DFT results

Crystal & Symmetry & System & Theory & Remark & Result & measured \\
\hline
GeTe & R-3m & - & DFT-HSE06 & - & calculated band gap 0.0 eV & GeTe (amorphous): optical gap = 0.7 eV (298 K, Tauc gap) \\
Ba2(CN2)Cl2 & C2/m & at 300 K & r2SCAN+rVV10 & - & isochoric heat capacity 1.39 MJ/(m³ K) & - \\
IrSbP & P21/c & substitutional selenium impurity at the phosphorus site (Se_P) & r2SCAN with HSE06 band edges & further charges may be stable & emission width at 300 K (hole capture at charge -1) 0.31 eV & - \\
barium orthogermanate & P21/m & - & DFT-r2SCAN & - & isochoric specific heat at 298 K 0.347 J/(g K) & - \\
Hg4TeSe2S & I-42m & (101) surface, ending in half a plane of Te over Hg & r2SCAN+rVV10 & - & tensile surface stress averaged over directions 0.4 N/m & - \\
Y2Ni2Ga & Immm & - & OFR2 & - & density of states within about 0.2 eV of the Fermi level 0.692 states/eV per atom & - \\
CaSi2O5 & P-1 & - & DFT-r2SCAN & - & formation energy -3.1 eV per atom & formation enthalpy = -3.217 eV per atom (by high-temperature oxide melt calorimetry) \\
Rb2NpS4 & I4/mmm & - & r2SCAN+rVV10 & - & formation energy -1.4 eV per atom & - \\
ordered Mg1.5Zn1.5Ga4 & Immm & - & DFT-r2SCAN & - & reflectance (450 nm) 77 %; reflectance (550 nm) 76 %; reflectance (633 nm) 76 %; reflectance (650 nm) 75 % & - \\
Cs8Au4HCl3 & R-3m & - & r2SCAN+rVV10 & - & energy above hull 79 meV/atom; cohesive energy 2.73 eV/atom; density 4.79 g/cm³; formation energy with spin-orbit coupling -0.965 eV/atom & - \\
bismuth disulfide & C2/m & - & r2SCAN+rVV10 & - & magnetic moment 0.0 μB per atom & - \\
La8Au2Ga & C2/m & - & DFT-r2SCAN & - & permittivity at 633 nm (ε1) -11; permittivity at 633 nm (ε2) 24 & - \\
Gd3OsO7 & Amm2 & - & DFT-r2SCAN & - & energy above hull 0.0 meV/atom; cohesive energy 6.62 eV/atom; density 8.79 g/cm³; formation energy with spin-orbit coupling -2.975 eV/atom & - \\
monoclinic gallium oxide & - & tin–titanium complex (Sn_Ga–Ti_Ga) & DFT-r2SCAN & - & binding energy (positive if they attract) (Sn_Ga(+1) + Ti_Ga(+1) → Sn_Ga–Ti_Ga(+2)) -0.36 eV; binding energy (positive if they attract) (Sn_Ga(+1) + Ti_Ga(0) → Sn_Ga–Ti_Ga(+1)) 0.02 eV & - \\
MgScSbO5 & P42/mmc & - & r2SCAN+rVV10 & - & volume 12 Å³ per atom & - \\
AgCu2 & P63/mmc & - & DFT-r2SCAN & - & formation energy 0.1 eV per atom & - \\